Computed values

At the DFT-LDA level, a nanosheet of Zr<sub>3</sub>S<sub>2</sub>Se<sub>3</sub>Te (space group Cm) (1L) shows an E<sub>vac</sub> − E<sub>VBM</sub> of 5.40 eV.

According to r²SCAN, U2TiS5 (space group Pnma) (remark: has imaginary modes; without LO-TO splitting) has a highest phonon wavenumber at q = 0 (without LO–TO splitting) of 344 1/cm.

According to r²SCAN, GdTa<sub>3</sub>O<sub>9</sub> (space group P2<sub>1</sub>/m) (remark: the magnetic order is undecided) has a net spin moment of 0.00 μB/atom.

At the r²SCAN level, Ca<sub>3</sub>LaMg<sub>8</sub> (space group R3m) shows a C11 of 65.8 GPa, a C12 of 18.9 GPa, a C13 of 14.3 GPa, a C33 of 70.3 GPa, a C44 of 20.5 GPa and a C14 of -5.5 GPa.

According to r2SCAN+rVV10, C<sub>26</sub>H<sub>10</sub>F<sub>2</sub>N<sub>4</sub>Se<sub>2</sub> (space group P-1) has a shear modulus of 7.8 GPa, a Young's modulus of 19.8 GPa, a negative ratio of transverse to axial strain of 0.27, a volumetric mass density of 1.95 g/cm3, a bulk modulus −V(∂P/∂V) of 13.4 GPa and a universal anisotropic index of 1.9.

According to r²SCAN, ZnSc<sub>4</sub>N<sub>3</sub> (space group P6<sub>3</sub>/mmc) has a minimum Sc–N interatomic distance of 2.18 Å and a minimum Zn–Sc interatomic distance of 2.99 Å.

According to r2SCAN+D3(BJ), BiSbO<sub>3</sub> (space group Pna2<sub>1</sub>) has a direction-averaged hole mass m<sub>h</sub> (harmonic mean) of 1.250 m_e.

At the r2SCAN with HSE06 band edges level, a fluorine atom occupying an oxygen lattice site in Li<sub>8</sub>Nb<sub>2</sub>O<sub>9</sub> (space group P-1) (atomic position 2i: 0.02, 0.36, 0.86) (remark: further charges may be stable) shows a (+1/0) charge transition level above the VBM of 3.96 eV.

According to GGA-PBEsol, KTi3O6 (space group No. 11) has an E<sub>f</sub> of -2.90 eV per atom.

According to PET-MAD-S 1.6 (machine-learned potential), V<sub>2</sub>Pd<sub>2</sub>C (space group R-3m) (remark: without LO-TO splitting) has a highest phonon wavenumber at q = 0 (without LO–TO splitting) of 702 1/cm.

At the r2SCAN+rVV10 with HSE06 band edges level, SnSe(100) [Pnma] grown on cubic GeTe(110) shows a ΔE<sub>v</sub> (SnSe relative to GeTe) of -0.25 eV and a ΔE<sub>c</sub> (SnSe relative to GeTe) of 0.45 eV.

According to r²SCAN, Cd3HgS3Te (space group R3m) has a theoretical E<sub>g</sub> (direct) of 0.700 eV.

According to r2SCAN+rVV10, C14H14Cl2CuN2O (space group P21) has a V<sub>zz</sub>(Cu) of -15.0 ×10²¹ V/m², a quadrupole asymmetry parameter for copper of 0.83, an unsigned quadrupole coupling constant (QCC) of Cu of 80.0 MHz, a highest Cu NQR frequency of 44.4 MHz, a V<sub>zz</sub>(O) of -13.4 ×10²¹ V/m² and a quadrupole asymmetry parameter for oxygen of 0.53.

At the r2SCAN+D3(BJ) level, Lu<sub>2</sub>SeO<sub>5</sub> (space group Aem2) shows a theoretical electronic band gap of 3.34 eV.

According to r2SCAN with HSE06 band edges, the interface between CoSi and AlGaSb<sub>2</sub>(001) (remark: this method failed a lab check: a barrier's change between two contacts on one III–V crystal; this method failed a lab check: a barrier's change between two nitrides or other such compounds on Si or Ge) has an electron barrier height of 0.509 eV and a hole barrier height of 0.339 eV.

At the r²SCAN level, HfTiInC (space group P-6m2) shows an ε″ (interband, 0.5 eV) of 22, an ε″ (interband, 0.75 eV) of 25, an ε″ (interband, 1 eV) of 29, an ε″ (interband, 1.25 eV) of 19, an ε″ (interband, 1.5 eV) of 22 and an ε″ (interband, 2 eV) of 19.

According to r²SCAN, VCr<sub>5</sub>Ga<sub>2</sub> (space group P-4m2) has a cohesive energy per atom of 3.42 eV per atom and a volumetric mass density of 7.74 g/cm3.

At the r²SCAN level, CaPtSi3 (space group I4mm) shows a highest phonon frequency ω<sub>max</sub> of 418 1/cm, a DOS-weighted average phonon frequency ω<sub>av</sub> of 219 1/cm, a Debye temperature from the mean lattice vibrational frequency of 419 K, a maximum phonon gap width Δω<sub>max</sub> of 23 1/cm, a zero-point energy (ZPE) of 40.6 meV atom⁻¹ and a c<sub>v</sub> at 298 K of 0.351 kJ/(kg K). Experimentally, it has a Debye temperature of 370 K (polycrystal, calorimetric, T^3 term of low-temperature specific heat).

At the HSE level, LaNd2BiThO4Te (space group P4mm) shows an E<sub>f</sub> of -2.95 eV per atom.

According to r2SCAN+rVV10, C<sub>26</sub>H<sub>32</sub>N<sub>8</sub>O<sub>6</sub>S<sub>2</sub> (space group P-1) has a minimum H–N interatomic distance of 1.01 Å, a minimum C–H interatomic distance of 1.08 Å, a minimum C–N interatomic distance of 1.33 Å, a C–C nearest-neighbor distance of 1.38 Å, a minimum C–O interatomic distance of 1.43 Å and a minimum O–S interatomic distance of 1.44 Å.

At the MACE-MPA-0 (machine-learned potential) level, Ag<sub>3</sub>Cd<sub>2</sub>BiO<sub>6</sub> (space group C2/m) (biaxially strained by -3% in the (010) plane, cell otherwise fixed) shows a ΔE vs. the undeformed cell of 22.43 meV atom⁻¹ and a ⟨σ<sub>∥</sub>⟩ (tension positive) of -7.693 GPa.

According to r²SCAN, Sc<sub>3</sub>GaS<sub>2</sub> (space group Immm) has an E<sub>f</sub> of -1.62 eV per atom.

According to r2SCAN+rVV10, ordered CaSe<sub>0.75</sub>S<sub>0.25</sub> (space group P4/mmm) has an effective mass of electrons in the (001) plane of 0.40 m_e and a c-axis electron effective mass of 0.42 m_e.

At the r2SCAN+rVV10 level, La<sub>6</sub>Sb<sub>2</sub>AsTe<sub>3</sub> (space group C2/m) shows a C44 of 65.6 GPa, a C55 of 26.7 GPa, a C66 of 22.2 GPa, a C15 of 20.3 GPa, a C25 of -10.5 GPa and a C35 of -8.1 GPa.

At the r²SCAN level, a hole trapped by its own lattice distortion in Mg<sub>3</sub>TeO<sub>6</sub> (space group R3) shows a self-trapping energy of 0.99 eV, a trap level above the valence band edge of 2.34 eV, a lattice deformation energy of 1.35 eV and a hopping energy barrier E<sub>hop</sub> of 0.31 eV.

At the MACE-MPA-0 (machine-learned potential) level, CaLaNi (space group I4mm) shows a C44 of 9.06 GPa, a Voigt-Reuss-Hill Poisson ratio ν<sub>VRH</sub> of 0.302, a polycrystalline P-wave velocity of 3.219 km/s, an aggregate shear-wave velocity V<sub>S</sub> of 1.713 km/s and an elastic Debye temperature θ<sub>D</sub> of 186.3 K.

According to r2SCAN+U, monoclinic CuNb<sub>2</sub>O<sub>6</sub> (remark: without LO-TO splitting) has a highest phonon wavenumber at q = 0 (without LO–TO splitting) of 879 1/cm.

According to r²SCAN, CsK<sub>2</sub>CuF<sub>6</sub> (space group P2<sub>1</sub>/c) has a V<sub>zz</sub>(Cs) of -11.5 ×10²¹ V/m², a quadrupole asymmetry parameter for cesium of 0.96, an unsigned quadrupole coupling constant (QCC) of Cs of 0.958 MHz, a highest Cs NQR frequency of 0.185 MHz, a V<sub>zz</sub>(K) of 2.14 ×10²¹ V/m² and a quadrupole asymmetry parameter for potassium of 0.59.

According to DFT-LDA, Ba2WTiO6 (space group Fm-3m) has an E<sub>f</sub> of -3.24 eV per atom.

According to r²SCAN, Pd6PtCu5 (space group P2/m) has a ρλ product along the least favorable axis of 18.4 ×10⁻¹⁶ Ω m².

At the r2SCAN+rVV10 level, Ba<sub>2</sub>InCrTe<sub>5</sub> (space group Cmc2<sub>1</sub>) shows an energy above hull (E<sub>hull</sub>) of 62 meV atom⁻¹, a cohesive energy per atom of 3.74 eV per atom, a volumetric mass density of 5.80 g/cm3 and an energy of formation including the spin-orbit interaction of -1.136 eV per atom.

At the r²SCAN level, Ag<sub>6</sub>Zn<sub>5</sub>Sn (space group P2/m) shows a Sn 5p orbital occupancy per atom of 3.6 and a band center ε_5p − E<sub>F</sub> of occupied Sn states of -3.67 eV.